{"compound": "m-HfO2", "system": "nearest-neighbor Lu_Hf–Sc_Hf pair", "method": "HSE06 hybrid DFT", "remark": "the host may rearrange around Lu_Hf–Sc_Hf(+1); the host may rearrange around Sc_Hf(+1)", "binding energy Eb (positive if bound) for (Lu_Hf-Sc_Hf)^+ formed from Lu_Hf^0 + Sc_Hf^+ [eV]": 0.91}
{"compound": "Rh5Pt4Zn", "space_group": "Pmmm", "method": "r2SCAN meta-GGA", "plasma energy [eV]": 5.04, "root mean square (RMS) electron velocity on the Fermi surface [×10⁵ m/s]": 3.08, "ρ0λ product [×10⁻¹⁶ Ω m²]": 6.67, "minimum plasma frequency [eV]": 4.13, "largest principal plasma frequency [eV]": 6.07, "product of resistivity and electron mean free path along the most favourable axis [×10⁻¹⁶ Ω m²]": 4.93}
{"compound": "beta-BiAsO4(101) surface", "method": "r2SCAN meta-GGA", "E_vac − E_VBM [eV]": 6.61}
{"compound": "Ba2YNbO6", "space_group": "No. 87", "method": "r2SCAN meta-GGA", "5p-projected electron count per Ba site in the occupied bands": 5.9, "occupied Ba 5p band centre relative to the VBM [eV]": -10.62, "4d-projected electron count per Y site in the occupied bands": 1.3, "occupied Y 4d band centre relative to the VBM [eV]": -2.27, "4d-projected electron count per Nb site in the occupied bands": 2.6, "occupied Nb 4d band centre relative to the VBM [eV]": -3.12}
{"compound": "BaYFe2O5", "space_group": "No. 123", "measured": "volume = 12.95 Å³/atom (diffraction)", "method": "r²SCAN+U", "volume [A^3/atom]": 12.8}
{"compound": "KBa4Np3O12", "space_group": "No. 229", "method": "r2SCAN meta-GGA", "effective mass of electrons [m₀]": 45.00}
{"compound": "As2Te2.667Se0.333", "space_group": "No. 12", "system": "statistically disordered mixed crystal", "method": "HSE06 hybrid DFT", "energy gap Eg from the VBM to the CB valley at k ≈ (0.62, 0, −0.49) [eV]": 0.83, "energy gap Eg from the VBM to the CB valley at k ≈ (0.03, 0, 0.31) [eV]": 0.83, "energy gap to the conduction band edge at the zone-boundary point k = (1, 0, 0) [eV]": 0.91, "energy gap Eg from the VBM to the CB valley at k ≈ (0.26, 0, −0.47) [eV]": 0.92}
{"compound": "RbCdInSe3", "space_group": "No. 15", "method": "r²SCAN+rVV10", "magnetization M [Bohr magnetons per atom]": 0.00}
{"compound": "MgHg2CdS4", "space_group": "No. 121", "method": "HSE06 hybrid DFT", "theoretical energy gap [eV]": 1.73}
{"compound": "K2Au3", "space_group": "No. 71", "method": "r2SCAN meta-GGA", "r2SCAN resistivity of a square wire of width 8 nm at 300 K [μΩ-cm]": 20.3}
{"compound": "Bi3O3(AsO4)", "space_group": "No. 160", "system": "holes", "method": "r²SCAN+SOC", "maximum S²σ/τ at 300 K [×10¹⁰ W/(m K² s)]": 23, "maximum S²σ/τ at 600 K [×10¹⁰ W/(m K² s)]": 39, "maximum S²σ/τ at 900 K [×10¹⁰ W/(m K² s)]": 45}
{"compound": "cementite-type Co3C", "method": "r2SCAN meta-GGA", "F_vib including zero-point energy at 50 K [meV per atom]": 51, "F_vib including zero-point energy at 100 K [meV per atom]": 50, "F_vib including zero-point energy at 200 K [meV per atom]": 39, "F_vib including zero-point energy at 298 K [meV per atom]": 19, "F_vib including zero-point energy at 600 K [meV per atom]": -80, "F_vib including zero-point energy at 1000 K [meV per atom]": -270}